DFT results

## Mo(110) on BaWO4(001) (scheelite structure)
r2SCAN+rVV10 with HSE06 band edges results
n-type Schottky barrier height: 1.70 eV

## V2Co2GaSb (I-42d)
DFT-r2SCAN results
mean Bader atomic volume of vanadium: 11.0 Å^3
mean Bader atomic volume of cobalt: 14.9 Å^3
mean Bader atomic volume of gallium: 15.6 Å^3
mean Bader atomic volume of antimony: 21.6 Å^3

## Tl₄Au₆S₅ (thallium gold sulfide) (P31m, no. 157)
r2SCAN+rVV10 results
mean Bader atomic volume of thallium: 28.7 Å^3
mean Bader atomic volume of gold: 25.4 Å^3
mean Bader atomic volume of sulfur: 23.2 Å^3

## CoRuRh2 (P4/mmm)
DFT-r2SCAN results
Co-3d N(EF) per eV per Co atom: 0.94
Ru-4d N(EF) per eV per Ru atom: 1.01
Rh-4d N(EF) per eV per Rh atom: 0.66

## BiSBr (P21/m), -1.6% biaxial strain in the (100) plane
MACE-MPA-0+D3(BJ) (machine-learned potential) results
volume: 30 Å^3/atom
measured: unstrained BiSBr (Pnma): volume = 26.00 Å³/atom (diffraction)

## ordered AgGa₀.₅Al₀.₅O₂ (I4̄, no. 82)
DFT-r2SCAN results
remark: doubtful
hole effective mass mh* harmonically averaged over directions: 2.648 mₑ

## Ca2Al3Si4 (Cmc21)
DFT-r2SCAN results
hyperbolic spectral bandwidth Δ(ħω): 0.00 eV
avg. Im ε_inter for λ from 800 to 2500 nm: 51

## Na2NiGaF7 (Imma), Pb substituting for Na (site 1 of 2), 1 in 8
PBEsol+DMFT results
remark: not the ground state
largest lasting magnetic moment of any d shell in the paramagnetic regime: 1.942 Bohr magnetons
largest unscreened (instantaneous) d-shell local moment: 1.957 Bohr magnetons

## O1 P2 S3 Sc6 (C2/m, no. 12)
DFT-r2SCAN results
46 component of the elastic stiffness tensor in Voigt notation: -8.0 GPa

## Sr₇Ge₃ (strontium germanide) (P6₃mc, no. 186)
DFT-r2SCAN results
rigidity modulus: 11.9 GPa
elastic modulus: 30.5 GPa
Poisson ratio: 0.28
crystal density: 3.60 g/cc
hydrostatic bulk modulus: 22.3 GPa
universal anisotropy index A^U: 0.54

## Fddd RuGa2(111) on I41/amd CaCrO4(101)
r2SCAN+rVV10 with HSE06 band edges results
valence-band edge of RuGa₂ above that of CaCrO₄: 3.60 eV
conduction-band edge of RuGa₂ above that of CaCrO₄: 0.63 eV

## Ba-Cu-Ga compound BaCu₂Ga₅ (Immm, no. 71)
DFT-r2SCAN results
σ_abs/V for a small spherical nanoparticle in water at λ = 400–700 nm: 11 μm²/μm³
σ_abs/V for a small spherical nanoparticle in water at λ = 700–1350 nm: 3.7 μm²/μm³